formula & space group & system & experiment & method & volume [Å³ per atom] \\
\hline
Pb2SnCdTe4 & C2/m & - & - & SevenNet-l3i5 (machine-learned potential) & 33 \\
ordered Mg0.4Zn0.6TiO3 & Cc & - & - & r²SCAN+U & 10 \\
Ra3Ta2O8 & R-3m & - & - & r²SCAN & 19 \\
Sr2Au2Sn & P4/mbm & - & - & r²SCAN & 28 \\
RhPtZn2 & P4/mmm & - & - & r²SCAN & 14 \\
Nb6WGa & Pm-3 & - & - & r²SCAN & 17 \\
In4SnO8 & C2/m & -2.4% uniaxial strain along [001] & - & PBEsol & 14 \\
BaNb0.25Sn0.75O3 & Pm-3m & chemically disordered alloy & - & r²SCAN & 14 \\
NbAg2 & P6/mmm & - & - & HSE06 & 17 \\
Lu2Ni2O7 & Imma & - & - & r²SCAN+U & 10 \\
Pt5NiZn4 & P4/mmm & - & - & WC & 14 \\
Zr3WN6 & Cmc21 & - & - & r²SCAN & 12 \\
Al5AsSb4 & R3m & - & - & PBEsol & 28 \\
Cr2PdAu8 & Immm & - & - & r²SCAN & 17 \\
Cs3NbO4 & Imm2 & - & - & r²SCAN & 26 \\
Tl2EuP4O12 & I-4 & - & - & r²SCAN & 15 \\
Hf5NbRh4 & P4/mmm & - & - & r²SCAN & 18 \\
Bi4Sb2S9 & P21/m & - & - & r²SCAN+rVV10 & 25 \\
SrCuTiSe3 & Cmcm & - & - & r²SCAN & 22 \\
CH3N3O2S & P-1 & - & volume 11.45 Å³/atom (120 K, diffraction) & r²SCAN+D3(BJ) & 11 \\
GaAl3As3Bi & R3m & - & - & r²SCAN & 25 \\
cesium hexachloroantimonate (CsSbCl6) & R-3 & -2.4% biaxial strain in the (0001) plane & - & r²SCAN+D3(BJ)-ATM & 28 \\
Ag2ZnSiO4 & Pc & - & volume 12.98 Å³/atom (diffraction) & r²SCAN+rVV10 & 13 \\
Rb4YNp3O12 & I4/mmm & - & - & r²SCAN+U & 16 \\